Values from experiment

CuH3C5N2ClO2 (Pbcm, 56 atoms per cell, 298 K, diffraction) by measurement -> cell volume V 657 Å³
CuInS2 (roquesite, I-42d, Z = 4) by measurement -> cell volume V 335.5 Å³